DFT results

r2SCAN+U predicts that CaMg6VO8 [P4/mmm, tetragonal] (temperature: 600 K) has a κph ∥ a of 9.0 W/(m K), a κL,b of 9.0 W/(m K) and a lattice thermal conductivity along [001] of 8.4 W/(m K).
DFT (r2SCAN) gives In3Ag2Co2Sb3 [P3m1, trigonal] (under an applied pressure of 4 GPa) a computed Eg of 0.00 eV.
DFT (r2SCAN) predicts that Hf2Ni3Zn [P4mm, tetragonal] has a DOS(EF) of 0.40 per eV per atom.
DFT (LDA) predicts that Ga2SSe2 [Imm2, orthorhombic] has a formation energy per atom of -0.61 eV atom⁻¹.
DFT-PBEsol predicts that orthorhombic dichromium boride has a mean atomic volume of 9.1 Å³/atom. Measurements on Cr2B (I4/mcm) find a volume of 9.67 Å³/atom (diffraction).
DFT (r2SCAN) predicts that In [I4/mmm] has an unscreened Drude plasma frequency ħω_p of 10.65 eV, a minimum unscreened plasma energy over polarizations of 10.46 eV, a ħω of the lowest plasmon of 11.11 eV, a plasmonic quality factor −ε1/ε2 at 633 nm of 2.7, a solar absorptivity of the opaque material of 10 % and a daylight transmission at 10 nm thickness of 14 %. In the lab, it shows a plasma energy of 10.9 eV (unrestricted Drude plus two-Lorentz fit).
DFT-PBEsol predicts that LaTi7O12 [Im-3, cubic] has a density of states within about 0.4 eV of the Fermi energy of 0.797 states/eV per atom, a spin polarisation in the vicinity of the Fermi level of 51.06 % and a maximum atom-resolved spin moment of 1.045 Bohr magnetons.
DFT (r2SCAN) gives Sr5V3O12Cl (strontium chlorovanadate) [P63/m, hexagonal] a 298 K rms displacement ⟨u_c²⟩^(1/2) of strontium atoms of 0.083 Å, a 298 K rms displacement ⟨u_⊥c²⟩^(1/2) of strontium atoms of 0.104 Å, a 298 K rms displacement ⟨u_c²⟩^(1/2) of vanadium atoms of 0.080 Å, a 298 K rms displacement ⟨u_⊥c²⟩^(1/2) of vanadium atoms of 0.082 Å, a 298 K rms displacement ⟨u_c²⟩^(1/2) of oxygen atoms of 0.111 Å and a 298 K rms displacement ⟨u_⊥c²⟩^(1/2) of oxygen atoms of 0.124 Å.
r2SCAN+rVV10 predicts that PdVSe5 [Cmcm, orthorhombic] has a resistivity–mean free path product along the worst axis of 583 ×10⁻¹⁶ Ω m².
DFT (r2SCAN) predicts that CdCl2-type nickel dioxide has a density of 4.89 g/cm³ and a cohesive energy (E_coh) of 4.33 eV atom⁻¹.
r2SCAN+rVV10 gives Rb2TiCl5F [I4mm] a shortest Ti–F distance of 1.82 Å, a shortest Ti–Cl distance of 2.36 Å and a shortest Rb–Cl distance of 3.43 Å.
r2SCAN+rVV10 gives K4SrCl6 [R-3c, rhombohedral] an average volume of potassium atoms by Bader partitioning of 21.8 Å3, an average volume of strontium atoms by Bader partitioning of 17.4 Å3 and an average volume of chlorine atoms by Bader partitioning of 36.3 Å3.
r2SCAN+D3(BJ)-ATM gives Ga5As4Sb [I-4m2, tetragonal] a hole eff. mass (directional harmonic avg.) of 0.106 m_0.
DFT (r2SCAN) gives the (10-10) surface plane of NdAuSb [P63/mmc, hexagonal] (top layer 0.5 Nd (out of 2 Nd), then Au (out of AuSb), Sb (out of AuSb), 1.5 Nd (out of 2 Nd) and AuSb) a surface energy of 1.12 J/m².
DFT (r2SCAN) predicts that NaBaAlS3 [Pnma, orthorhombic] has a root-mean-square displacement of Na along one axis at 0 K of 0.081 Å, a root-mean-square displacement of Ba along one axis at 0 K of 0.041 Å, a root-mean-square displacement of Al along one axis at 0 K of 0.053 Å and a root-mean-square displacement of S along one axis at 0 K of 0.057 Å.
r2SCAN+rVV10 predicts that Ac2SnO2 [I4/mmm] has a 5p-projected electron count per Sn site in the occupied bands of 2.7, a band center ε_5p − E_VBM of occupied Sn states of -0.76 eV, a 2p-projected electron count per O site in the occupied bands of 4.5 and a band center ε_2p − E_VBM of occupied O states of -3.58 eV.
hybrid DFT (HSE06) gives orthorhombic tungsten(VI) oxide [Pbcn, orthorhombic] (under an applied pressure of 9 GPa) a min. optical phonon freq. at Γ (imag. as negative) of -83.56 1/cm.
DFT (r2SCAN) predicts that Eu3Ga4Ge6 [C2/m, monoclinic] has a real part of the dielectric function at 633 nm of 19 and an imaginary relative permittivity (2nk) at 633 nm of 21.
DFT (r2SCAN) predicts that CaNi2Al4 [Pnma, orthorhombic] has a reflection dip wavelength λ_dip of 480 nm and a minimum reflectance of the dip of 45 %.
DFT (r2SCAN) predicts that the (100) surface of ThCoBi [F-43m] (no spin) (remark: may be polar) has a surface energy of 1.20 J/m².
r2SCAN+rVV10 predicts that K2HgHCl5 [Cmc21] has a formation energy per atom of -1.45 eV atom⁻¹.
r2SCAN+U predicts that ScPuF6 [Fm-3m] has a magnetic moment at the Pu site of 4.39 Bohr magnetons.
DFT (r2SCAN) predicts that the (110) surface of WFe4Pt [F-43m] (ending in half a plane of Fe over WFe2Pt) has an on-site magnetic moment μ of the outermost Fe atoms of 3.09 Bohr magnetons and an on-site magnetic moment μ of the outermost W atoms of 0.87 Bohr magnetons.
r2SCAN+rVV10 gives 1T-palladium diselenide an Im ε_inter at ħω = 3 eV of 8.5 and an Im ε_inter at ħω = 5 eV of 2.4.
r2SCAN+D3(BJ) predicts that ZrMoS4 [Pm] (+1.5% biaxial strain in the (001) plane) has a mean atomic volume of 20.2 Å³/atom.
a hybrid's calculation of manganese's light (HSE06 ΔSCF on r2SCAN+U's structure, scaled to measurement) gives Mg2Al2Te2S3 [P-3m1, trigonal] a photon energy of Mn(II) emission of 1.84 eV.
DFT (r2SCAN) gives MnCo2InN [P4/mmm, tetragonal] a magnetization of 1.04 T and a spin polarization ratio at the Fermi level of -59 %.
r2SCAN+rVV10 gives LiRhO2(0001) on CaZnF4(101) an interface separation energy of 1.53 J/m², a shortest interatomic distance across the interface of 1.85 Å and an interface dipole barrier of -0.128 eV.
r2SCAN+rVV10 with HSE06 band edges predicts that the point defect V_O in Ba3Sb2O [Pbam, orthorhombic] (optimal growth conditions for forming the defect) (remark: further charges may be stable) has a formation energy E_f of the defect with charge +2 for a Fermi level at the top of the valence band of -0.25 eV.
DFT (r2SCAN) predicts that RuIn3 [P42/mnm, tetragonal] (-2.4% [100] uniaxial strain, lateral dimensions fixed) has a strain energy per atom of 7.227 meV per atom and an applied uniaxial stress (σ > 0 for tension) of -4.263 GPa.
r2SCAN+rVV10 predicts that CaPtO3(110) on Ba2ZrS4(001) has an interface separation energy of 1.27 J/m², a shortest interatomic distance across the interface of 2.32 Å and an interface dipole barrier of 2.23 eV.
DFT-PBEsol predicts that Ta13W6Pb [I4/mmm, tetragonal] has a computed Eg of 0.00 eV.